{"compound": "TiAl(101) on TiO2-ended SrTiO3(001) (cubic perovskite structure)", "method": "r²SCAN+rVV10 with HSE06 band edges", "n-SBH [eV]": 0.05}
{"compound": "Al1 Pt3", "space_group": "Pm-3m, No. 221", "system": "under uniaxial strain of -2.25% in the [111] direction", "method": "LDA", "mean density of states in a window of roughly ±0.2 eV centred on EF [states/eV per atom]": 0.635, "average Fermi velocity [10⁵ m/s]": 3.977, "ΔE vs. the undeformed cell [meV atom⁻¹]": 7.806, "uniaxial normal stress (compression negative) [GPa]": -7.962}
{"compound": "YRu2Ge2", "space_group": "I4/mmm", "method": "r2SCAN", "ρ_calc [g/cm^3]": 8.21, "ΔE vs. competing phases [meV atom⁻¹]": -91, "cohesive energy Ec [eV atom⁻¹]": 5.60, "Fermi-level density of states [per eV per atom]": 0.44}
{"compound": "Al2 Sc5", "space_group": "R-3m, No. 166", "method": "r2SCAN", "interband contribution to ε2 at 3 eV": 11, "interband contribution to ε2 at 5 eV": 6.5}
{"compound": "wurtzite AlN", "method": "r²SCAN+rVV10", "volume [Å^3/atom]": 10.4, "experimental value": "volume 10.43 Å³/atom (diffraction)"}
{"compound": "Ca2 Cu1 O6 Ru1", "space_group": "P2_1/c, No. 14", "method": "r²SCAN+U", "magnitude of e²qQ/h at the Cu site [MHz]": 10.7, "maximum copper nuclear quadrupole resonance (NQR) frequency [MHz]": 6.11, "principal EFG component Vzz at the Ru site [×10²¹ V/m²]": -3.15, "electric field gradient asymmetry η at the ruthenium nucleus": 0.38, "magnitude of e²qQ/h at the Ru site [MHz]": 35.1, "maximum ruthenium nuclear quadrupole resonance (NQR) frequency [MHz]": 10.2}
{"compound": "ordered Mg0.5Cd0.5Te", "space_group": "P-4m2, No. 115", "method": "r2SCAN", "elastic tensor component C13 [GPa]": 33.58, "elastic tensor component C33 [GPa]": 49.38, "elastic tensor component C44 [GPa]": 19.58, "Poisson's ratio νH in the Hill approximation": 0.341, "polycrystalline P-wave velocity [km s⁻¹]": 3.498, "transverse acoustic velocity vT in polycrystalline form [km s⁻¹]": 1.716}
{"compound": "B2 Ni3 Sc1", "space_group": "Imma, No. 74", "method": "r2SCAN", "volume [Å^3/atom]": 10.2}
{"compound": "Mn2 O3", "space_group": "C2/c, No. 15", "method": "r²SCAN+U shifted to the HSE06 gap", "refractive index nb at 589 nm": 2.41, "principal refractive index at 589 nm (60° from a)": 2.61, "principal refractive index at 589 nm (axis inclined 29° to c)": 2.83, "experimental value": "Mn2 O3 (phase not stated): refractive index 2.35"}
{"compound": "V6SiC3", "space_group": "P21/m", "method": "r2SCAN", "remark": "metallic, and in good metals electrons carry most of the heat", "B/G": 1.98, "longitudinal elastic wave velocity (vl) [km s⁻¹]": 8.47, "sound velocity vT (shear mode) [km s⁻¹]": 4.65, "Debye velocity [km s⁻¹]": 5.19, "Debye temperature TD [K]": 698, "minimum lattice thermal conductivity [W m⁻¹ K⁻¹]": 2.0}
{"compound": "Ga1 La4 Ni1", "space_group": "C2/c, No. 15", "method": "r2SCAN", "magnitude of e²qQ/h at the Ga site [MHz]": 21.2, "maximum gallium nuclear quadrupole resonance (NQR) frequency [MHz]": 10.7}
{"compound": "Cu1 In1 S1 Se1", "space_group": "I2_12_12_1, No. 24", "method": "r2SCAN", "rms displacement of Se along the a axis at 298 K [angstrom]": 0.104, "√⟨u_b²⟩ of Se at 298 K [angstrom]": 0.099, "rms vibrational amplitude of selenium in the c direction at 298 K [angstrom]": 0.102, "rms displacement of S along the a axis at 298 K [angstrom]": 0.100, "√⟨u_b²⟩ of S at 298 K [angstrom]": 0.102, "rms vibrational amplitude of sulfur in the c direction at 298 K [angstrom]": 0.103}